Computed values

formula & space group & system & experiment & theory & result \\
\hline
Pt6Ag3AuCu4 & P1 & - & - & PET-OMAD-S (machine-learned potential) & polycrystalline shear wave velocity 1.694 km s⁻¹; Debye temperature from elastic constants 233.8 K \\
rhombohedral barium bismuth oxide & - & - & - & DFT-r2SCAN & Bader partial charge averaged over Ba sites 1.60 e; Bader partial charge averaged over Bi sites 2.26 e; Bader partial charge averaged over O sites -1.28 e \\
cubic sodium iridium phosphide (NaIr$_{4}$P$_{12}$) & No. 204 & - & - & DFT-r2SCAN & 5d-projected electron count per Ir site in the occupied bands 7.7; E$_{F}$-referenced center of mass of the occupied Ir 5d partial DOS -4.95 eV; 3p-projected electron count per P site in the occupied bands 3.4; E$_{F}$-referenced center of mass of the occupied P 3p partial DOS -5.80 eV \\
tetragonal SrCu$_{4}$TiO(PO$_{4}$)$_{4}$ & No. 90 & - & volume = 11.76 Å³/atom (296 K, diffraction) & DFT-r2SCAN & average volume per atom 12 Å3/atom \\
Ag2InAlSe4 & I-4 & - & - & r²SCAN+rVV10 & average frequency weighted by the Ag partial VDOS 73 cm⁻¹; average frequency weighted by the In partial VDOS 123 cm⁻¹; average frequency weighted by the Al partial VDOS 309 cm⁻¹; average frequency weighted by the Se partial VDOS 150 cm⁻¹ \\
orthorhombic lanthanum gold germanide (La$_{2}$AuGe$_{3}$) & No. 69 & - & - & DFT-r2SCAN & C$_{abs}$/V of a small sphere in water (400–700 nm) 14 μm²/μm³; C$_{abs}$/V of a small sphere in water (700–1350 nm) 5.8 μm²/μm³ \\
trigonal BaBiSbO$_{6}$ & No. 163 & $\mathrm{V_{Sb}}$ & - & DD-RSH-CAM & (+1/+3) defect level above the top of the valence band 2.89 eV; (+1/+3) defect level below the bottom of the conduction band 2.06 eV; (0/+1) defect level above the top of the valence band 3.24 eV; (0/+1) defect level below the bottom of the conduction band 1.71 eV \\
Y2Ir2Cu & Immm & - & - & PBEsol with spin–orbit coupling & EPC constant λ 0.52; partial λ of the lowest three phonon branches relative to λ$_{tot}$ 38 %; critical temperature for superconductivity 1.1 K; T$_{c}$ (anisotropic) 1.4 K; Tc (McMillan) 1.2 K; Allen–Dynes T$_{c}$ 1.2 K \\